NaLaAg2Cl6 (R3), P = 6 GPa; DD-RSH-CAM; calculated smallest direct gap 5.740 eV
VPO5 (oxovanadium(V) phosphate) (P4/nmm), initially P4/n; HSE (remark: doubtful: it relaxed to a cell whose proportions differ from the given one's by over 8%); calculated smallest direct gap 3.458 eV; shear modulus (Hill average) 28.15 GPa; Young's modulus (Hill average) 70.34 GPa; elastic constant C11 264.2 GPa; elastic constant C12 94.33 GPa; elastic constant C13 7.00 GPa
PbClI (Pnma); r2SCAN+rVV10; calculated smallest direct gap 3.232 eV
SnCdHg3S5 (R3m); rSCAN; calculated smallest direct gap 0.466 eV
In4AlGaP4Sb2 (P1), with the lattice vectors of In4AlGaAs4Sb2; r2SCAN+SOC; calculated smallest direct gap 0.148 eV
ordered GaAs0.75Sb0.25 (R3m); HSE; calculated smallest direct gap 0.362 eV; vs experimental value: GaAs0.75Sb0.25 (alloy, F-43m): band gap = 1.08 eV (film, 300 K, photoemission)
In2Al3As3Bi2 (Imm2), on the lattice of In2Al3As3Sb2; HSE; calculated smallest direct gap 0.430 eV
AgRhPbS4 (Imma); evGW0@r2SCAN; calculated smallest direct gap 0.615 eV
C2H18CdN2O12S2 (P-1), ε_biax = +1.6% in the (001) plane, all other strains zero; r2SCAN+D3(BJ); calculated smallest direct gap 5.390 eV
HgZn4SeTe4 (Cm), P = 4.5 GPa; B1WC; calculated smallest direct gap 1.542 eV
Ga5AlN6 (Pmm2); HSE; calculated smallest direct gap 3.319 eV
MgZnO2 (R3m), at 4 GPa; ωB97X; calculated smallest direct gap 8.491 eV; vs experimental value: MgZnO2 (alloy, P63mc): band gap = 4.5 eV (film)